Computed values

When GaIn3O6 (R-3, No. 148) is calculated with HSE06 hybrid DFT, the electronic permittivity is 3.98, the refractive index is 2.00, the birefringence is 0.028, the reflectance below the gap is 0.110 and the electronic polarisability is 14.5 Å³ per formula unit.
We ran r2SCAN+rVV10 on RbCuHgCl4 (P21/m) and found that its energy above hull is 40 meV/atom, its cohesive energy is 2.77 eV/atom, its density is 4.64 g/cm³ and its formation energy with spin-orbit coupling is -1.204 eV/atom.
Experimentally, Ni0.5Mn0.5Al (alloy, Pm-3m) has a saturation moment per atom of 0.385 μB (4 K, vibrating sample magnetometry). When Al2NiMn (I4/mmm, No. 139) is calculated with r2SCAN meta-GGA, the largest atomic moment is 3.03 μB, the magnetisation is 0.00 T, the size of the spin polarisation at Fermi level is 0.00 % and the lead of parallel spins over the best other order is -125 meV per magnetic atom.
We ran r2SCAN+rVV10 on LiAlI4O12 (P-1, No. 2) and found that its hole density of states mass is 6.0 m_e, its effective density of valence states at 300 K is 3.7e+20 per cm³ and its distance to the next valence band is 0.07 eV.
We ran r2SCAN+rVV10 on PdCdCs4Te4(130) (Ibam, No. 72) and found that its surface energy is 0.28 J/m².
When Ta3NaO8 (Ibam, No. 72) is calculated with r2SCAN meta-GGA, the nearest neighbours (Ta–O) is 1.93 Å and the nearest neighbours (Na–O) is 2.52 Å.
When Sn2Ni (Pnnm, No. 58) is calculated with r2SCAN meta-GGA, the formation energy is -0.07 eV per atom.
We ran r2SCAN meta-GGA on PdZn3K4F12 (Im-3m, No. 229) and found that its electron density of states mass is 14 m_e, its effective density of conduction states at 300 K is 1.4e+21 per cm³, its distance to the next conduction band of its spin is 0.00 eV, its hole mass is 2.7 m_e, its hole density of states mass is 3.5 m_e and its effective density of valence states at 300 K is 1.7e+20 per cm³.
When Ga2Ir2YLa (P-3m1, No. 164) is calculated with r2SCAN meta-GGA, the field gradient Vzz (La) is -14.2 ×10²¹ V/m², the field gradient's asymmetry (La) is 0.00, the quadrupole coupling size (La) is 70.9 MHz, the highest NQR line (La) is 15.2 MHz, the field gradient Vzz (Y) is -4.50 ×10²¹ V/m² and the field gradient's asymmetry (Y) is 0.00.
We ran r2SCAN meta-GGA on BaGa4Sb2O12 (I4/m) and found that its calculated least direct gap with spin-orbit coupling is 3.44 eV.
We ran r2SCAN+U on Pb2MnB2O6 (C2/m, No. 12) and found that its energy above hull is 24 meV/atom, its density is 7.20 g/cm³ and its formation energy with spin-orbit coupling is -2.028 eV/atom.
We ran r2SCAN meta-GGA on AlScAg2O4 (P-3m1, No. 164) (temp. 300 K) and found that its median free path (heat carriers) is 32 nm, its median speed (heat carriers) is 4.4 km/s and its median lifetime (heat carriers) is 8.5 ps.
When NpZr3N6 (R-3) is calculated with r2SCAN meta-GGA, the mean Bader basin volume (Np) is 14.3 Å³, the mean Bader basin volume (Zr) is 11.4 Å³ and the mean Bader basin volume (N) is 14.3 Å³.
When Ca5VO6 (C2/m) is calculated with r2SCAN+U, the density is 3.68 g/cm³ and the energy above competing phases is 28 meV/atom.
We ran r2SCAN+rVV10 on C23H30O9 (P1) and found that its energy above hull is 208 meV/atom, its cohesive energy is 4.72 eV/atom and its density is 1.37 g/cm³.
We ran PBEsol+DMFT on PtFe3(100) (I4/mmm, No. 139) (3.7 Å slab) and found that its largest lasting moment of a d shell in the paramagnet is 2.719 μB and its largest instantaneous moment of a d shell is 2.871 μB.
We ran r2SCAN meta-GGA on ZnRhSr (Pnma, No. 62) and found that its reflectance (450 nm) is 54 %, its reflectance (550 nm) is 53 %, its reflectance (633 nm) is 51 % and its reflectance (650 nm) is 51 %.
We ran r2SCAN+rVV10 on SnPb7Te8 (Fm-3m, No. 225) and found that its elastic constant (C11) is 126 GPa, its elastic constant (C12) is 4.6 GPa and its elastic constant (C44) is 15.7 GPa.
When MgBeTe2 (I-42d) is calculated with HSE06 hybrid DFT, the lattice thermal conductivity in its best direction at 300 K by the Boltzmann equation in HSE06 is 17.03 W/(m K).
When MnIrSn (F-43m) is calculated with PBE0 (remark: in its own antiferromagnetic order), the magnetic moment is 0.00 μB per atom.
We ran HSE06 hybrid DFT on Ga2FeSi (P6_3/mmc, No. 194) (ε_biax = -1.2% in the (0001) plane) and found that its lowest optical phonon at the zone centre (negative if imaginary) is 107.5 cm⁻¹.
When CuLaS2 (P2_1/c, No. 14) is calculated with r2SCAN meta-GGA, the electron Frohlich coupling is 1.14, the electron polaron binding is 36 meV, the electron polaron mass is 0.75 m_e, the hole Frohlich coupling is 1.20, the hole polaron binding is 38 meV and the hole polaron mass is 0.77 m_e.
We ran r2SCAN meta-GGA on Sn6AuPd (C2/m, No. 12) and found that its resistivity times mean free path along worst axis is 26.9 ×10⁻¹⁶ Ω m².
We ran r2SCAN meta-GGA on indium sulfide (R-3, No. 148) and found that its distance to the next valence band is 0.10 eV.